DFT results

With PBE+D3(BJ), we obtain for a sheet of TiSSe (P3m1) (2 layers) a cleavage energy of 0.56 J/m2. In the lab, NbC (Fm-3m) shows a volume of 11.16 Å³/atom (diffraction). With PBE, we obtain for rock-salt NbC (#225) a V/N of 11.2 Å3/atom. With rev-vdW-DF2, we obtain for cubic TiC (under biaxial strain of +2.4% in the (001) plane, other dimensions fixed) a ρλ perpendicular to the c-axis of 24.61 10⁻¹⁶ Ω m², a (ρλ)_c of 25.43 10⁻¹⁶ Ω m², an energy difference ΔE with respect to the unstrained lattice of 21.41 meV atom⁻¹ and an avg. in-plane stress (+ = tension) of 13.50 GPa. With r2SCAN, we obtain for Ga₂Ir₃Fe₃ (#115) a crystallographic density Dx of 13.83 g/cc, a ΔE vs. competing phases of -10 meV atom⁻¹, a cohesive energy of 5.46 eV per atom and a D(EF) of 0.41 per eV per atom.